Simulation summary

Calculations on monoclinic Y$_2$TeSe$_2$ (C2/m, #12) with PBEsol yield a direction-averaged hole mass m$_h$ (harmonic mean) of 0.315 m₀.

Calculations on monoclinic BaSe$_2$ (C2/c, #15) with r2SCAN+rVV10 yield an electron effective mass m* of 0.30 m₀.

With r2SCAN+rVV10 with HSE06 band edges, we obtain for hexagonal AgCoO$_2$(10$\bar{1}$0) on top of cubic InP(110) a valence-band edge of the film above that of the substrate of -0.689 eV and a conduction-band edge of the film above that of the substrate of 0.724 eV.

With r2SCAN+rVV10, we obtain for monoclinic C$_6$H$_{12}$Cl$_2$MnN$_4$O$_2$ (P2$_1$/c, #14) a 11 component of the elastic stiffness tensor in Voigt notation of 36.8 GPa, a 12 component of the elastic stiffness tensor in Voigt notation of 15.8 GPa, a 13 component of the elastic stiffness tensor in Voigt notation of 10.7 GPa, a 22 component of the elastic stiffness tensor in Voigt notation of 27.3 GPa, a 23 component of the elastic stiffness tensor in Voigt notation of 14.1 GPa and a 33 component of the elastic stiffness tensor in Voigt notation of 17.0 GPa.

In experiments on PtCo (P4/mmm), the net moment is 1.2 μB/atom. With PBEsol+SOC, we obtain for fct PtCo (remark: not the ground state) a net magnetic moment μ of 0.00 μB per atom.

With r2SCAN+rVV10, we obtain for monoclinic LiBa$_2$GaS$_4$ (P2$_1$/m, #11) (at 300 kelvin) a frequency at 50% cumulative lattice thermal conductivity of 42 cm-1 and a frequency at 90% cumulative lattice thermal conductivity of 214 cm-1.

Calculations on orthorhombic CePtZn (Pnma, #62) with r2SCAN yield a bulk resistivity times mean free path along the axis where the product is largest of 24.8 ×10⁻¹⁶ Ω m² and a spin polarization P of the electric current of -36 %.

Calculations on monoclinic Ba$_4$Cu$_2$O$_7$ (P2$_1$/c, #14) with r2SCAN yield a static dielectric constant κ of 15.4.

Calculations on a selenium substitutional on oxygen (Se$_{\mathrm{O}}$) in orthorhombic Ag$_2$AsOF$_5$ (Imm2, #44) (site fraction 1/4) with HSE06 yield a computed widest gap in the density of states around E$_F$ of 2.409 eV and a computed E$_{gap}$ (HOMO-LUMO) of 2.409 eV.

Calculations on rhombohedral Rb$_4$Pu$_3$ZrS$_8$ (R$\bar{3}$m, #166) with r2SCAN+rVV10 yield a shortest Zr–S bond length of 2.64 Å, a shortest Pu–S bond length of 2.80 Å and a shortest Rb–S bond length of 3.27 Å.

Calculations on orthorhombic PtGe$_2$ (Pnnm, #58) with r2SCAN yield a Pt phonon band center of 110 cm-1 and a Ge phonon band center of 171 cm-1.

With r2SCAN+rVV10, we obtain for orthorhombic Ti$_4$Nb$_2$AgHg (Pmmm, #47) a formation energy of -0.01 eV/atom.